DFT results

Formula; Space group; System; Functional; Remark; Result; lab value
alpha-elemental tin; #227; under uniaxial strain of -0.8% in the [110] direction; WC; -; D(E) averaged from about 0.2 eV below to about 0.2 eV above E_F 0.079 states/eV per atom; -
MoTaW2; #123; -; LDA; -; "D(E) averaged from about 0.2 eV below to about 0.2 eV above E_F 0.393 states/eV per atom; mean Fermi velocity ⟨v_F⟩ 7.886 10⁵ m/s"; -
rock-salt YSe; Fm-3m; -; r2SCAN+rVV10; -; "D(E) averaged from about 0.2 eV below to about 0.2 eV above E_F 0.488 states/eV per atom; mean Fermi velocity ⟨v_F⟩ 8.661 10⁵ m/s"; -
Ti2Ag; #139; at the lattice parameters of Ti2Cd; LAK; -; "D(E) averaged from about 0.2 eV below to about 0.2 eV above E_F 0.878 states/eV per atom; mean Fermi velocity ⟨v_F⟩ 3.060 10⁵ m/s"; -
Rb (elemental rubidium); #139; -; PBEsol; -; "D(E) averaged from about 0.2 eV below to about 0.2 eV above E_F 0.884 states/eV per atom; mean Fermi velocity ⟨v_F⟩ 7.350 10⁵ m/s; Voigt–Reuss–Hill shear modulus 0.96 GPa; Young's modulus (Voigt–Reuss–Hill average) 2.59 GPa; energy relative to bcc -0.22 meV/atom; Poisson's ratio (Voigt–Reuss–Hill average) 0.355"; Rb (bcc, Im-3m): shear modulus 0.91 GPa (298 K), Young's modulus 2.35 GPa (300 K, annealed), Poisson's ratio 0.3 (298 K)
fcc elemental barium; -; -; MS2; -; "D(E) averaged from about 0.2 eV below to about 0.2 eV above E_F 1.644 states/eV per atom; mean Fermi velocity ⟨v_F⟩ 2.269 10⁵ m/s"; -
elemental gallium-I; -; -; LDA; -; "D(E) averaged from about 0.2 eV below to about 0.2 eV above E_F 0.214 states/eV per atom; mean Fermi velocity ⟨v_F⟩ 7.972 10⁵ m/s"; -
rocksalt scandium monoantimonide; -; -; r2SCAN; -; "D(E) averaged from about 0.2 eV below to about 0.2 eV above E_F 0.145 states/eV per atom; ħω_p (directional average) 2.644 eV; (ρλ)_avg over directions 49.24 10⁻¹⁶ Ω m²"; -
BiVSe4; #156; -; PBE+D3(BJ); -; "D(E) averaged from about 0.2 eV below to about 0.2 eV above E_F 0.777 states/eV per atom; spin polarization ratio near the Fermi energy 41.95 %; largest on-site spin moment 1.331 Bohr magnetons"; -
ordered Ta0.5Nb0.5W; #216; at the lattice parameters of TaW2Mo; PBE+SOC; -; "D(E) averaged from about 0.2 eV below to about 0.2 eV above E_F 0.642 states/eV per atom; mean Fermi velocity ⟨v_F⟩ 7.054 10⁵ m/s"; -
VNbC; #119; -; PBEsol; -; "D(E) averaged from about 0.2 eV below to about 0.2 eV above E_F 0.872 states/eV per atom; Voigt–Reuss–Hill shear modulus 71.50 GPa; Young's modulus (Voigt–Reuss–Hill average) 192.1 GPa; second-order elastic constant C11 405.2 GPa; second-order elastic constant C12 169.5 GPa; second-order elastic constant C13 121.3 GPa"; -
body-centered cubic elemental sodium; -; under 8 GPa pressure; LDA; -; "D(E) averaged from about 0.2 eV below to about 0.2 eV above E_F 0.346 states/eV per atom; mean Fermi velocity ⟨v_F⟩ 11.93 10⁵ m/s; Voigt–Reuss–Hill shear modulus 6.30 GPa; Young's modulus (Voigt–Reuss–Hill average) 17.82 GPa; second-order elastic constant C11 37.38 GPa; second-order elastic constant C12 33.77 GPa"; "Na (Im-3m) at ambient pressure: shear modulus 1.7 GPa (295 K, acoustic), Young's modulus 3.9 GPa (polycrystal, 295 K, nanoindentation), C11 7.59 GPa (single crystal, 298 K); Na (bcc, Im-3m) at ambient pressure: C12 6.1 GPa (single crystal, 298 K)"
CaSn; Cmcm; -; TPSS; -; D(E) averaged from about 0.2 eV below to about 0.2 eV above E_F 0.525 states/eV per atom; -
L12 Au3Pd; #221; -; PBE; doubtful; D(E) averaged from about 0.2 eV below to about 0.2 eV above E_F 0.347 states/eV per atom; -
Au3Pb; #221; at the lattice parameters of Pd3Pb; vdW-DF; -; D(E) averaged from about 0.2 eV below to about 0.2 eV above E_F 0.312 states/eV per atom; -
hcp rhenium; -; +2.4% (0001) biaxial strain; revPBE; -; D(E) averaged from about 0.2 eV below to about 0.2 eV above E_F 0.920 states/eV per atom; -